HSE06 run on reedmergnerite (NaSi3BO8) finished: calculated band gap = 7.17 eV
PBE run on monoclinic Rb3YH6 [P21/c] finished: calculated band gap = 2.86 eV
r²SCAN run on orthorhombic VWP [Pnma] finished: calculated band gap = 0.00 eV
r²SCAN run on rhombohedral Lu2MgSe4 [R-3m] finished: calculated band gap = 2.51 eV
vdW-DF-cx run on rutile SnO2 [P42/mnm] finished: calculated band gap = 0.24 eV [lab value: band gap 3.7 eV (rutile, 0 K)]
GW (G0W0 from PBE) run on trigonal GeSi3 [P3m1] finished: calculated band gap = 0.85 eV
PBEsol run on Ba2TiO4 [I4/mmm] finished: calculated band gap = 1.78 eV
r2SCANh run on rhombohedral NaNbMoO6 [R3] finished: calculated band gap = 3.54 eV
r²SCAN run on tetragonal lithium hexafluororhodate(IV) [P42/mnm] finished: calculated band gap = 0.29 eV
HSE06 run on trigonal LaYAl2O6 [P3m1] finished: calculated band gap = 4.09 eV
r²SCAN run on ThHf(CN2)N2 [Cmcm] finished: calculated band gap = 2.02 eV
GW (G0W0 from PBEsol) run on rock-salt SrSe [Fm-3m], -0.75% uniaxial strain along [001] finished: calculated band gap = 3.39 eV [lab value: unstrained SrSe (NaCl structure, Fm-3m): band gap 3.81 eV (2 K, indirect, X-Gamma)]
HSE06 run on trigonal AlBN2 [P3m1], (10-10) in-plane biaxial strain of +1.2% finished: calculated band gap = 5.35 eV
r²SCAN run on cubic Ti3In [Pm-3n] finished: calculated band gap = 0.00 eV
LDA run on rhombohedral CdZnS2(11-20) slab [R3m], 6.0 Å thick finished: calculated band gap = 1.90 eV
r2SCAN+rVV10 run on orthorhombic rhodium oxyhydroxide [P212121], ISPIN = 1 finished: calculated band gap = 1.38 eV
r2SCANh run on CaSnGeO5 [C2/c] finished: calculated band gap = 4.41 eV
optB88-vdW run on beta-cristobalite SiO2 [I-42d], -4.5% biaxial strain in the (110) plane finished: calculated band gap = 6.75 eV [lab value: unstrained SiO2 (amorphous, fused silica): band gap 9.0 eV (298 K)]
PBE run on orthorhombic platinum digermanide(100) slab [Pnnm], 14.6 Å thick finished: calculated band gap = 0.00 eV [lab value: bulk PtGe2 (Pnnm): band gap 0 eV (metallic, no gap)]
HSEsol run on cubic Rb3TaS4 [I-43m] finished: calculated band gap = 3.52 eV
HSE06 run on chalcopyrite silver aluminum selenide finished: calculated band gap = 2.30 eV [lab value: band gap 2.55 eV (chalcopyrite)]
PBEsol run on rhombohedral BeHgS2 [R3m], +3.6% [0001] uniaxial strain, lateral dimensions fixed finished: calculated band gap = 0.48 eV
AM05 run on tetragonal W3Mo2 [I4/mmm] finished: calculated band gap = 0.00 eV
r²SCAN run on rock-salt lead selenide finished: calculated band gap = 0.68 eV [lab value: band gap 0.26 eV (295 K, optical absorption edge)]
r2SCAN+rVV10 run on trigonal Li2CeP2 [P-3m1] finished: calculated band gap = 0.93 eV
PBE run on orthorhombic CeCr2B6 [Immm] finished: calculated band gap = 0.00 eV
HSE06@PBE run on orthorhombic W3MoSe8 [Pmm2] finished: calculated band gap = 1.23 eV
HSE06 run on orthorhombic boron nitride [Fmm2], (010) in-plane biaxial strain of -0.5% finished: calculated band gap = 4.70 eV [lab value: unstrained BN (phase not stated): band gap 6.0 eV (indirect)]
HSE06 run on tetragonal sodium zinc antimonide [P4/nmm] finished: calculated band gap = 0.07 eV
HSE06 run on LuHCl2 [R3m] finished: calculated band gap = 5.38 eV
r2SCANh run on LiAgCoF6 [P42nm] finished: calculated band gap = 1.84 eV
r²SCAN run on CaEu2H6 [P-6] finished: calculated band gap = 0.51 eV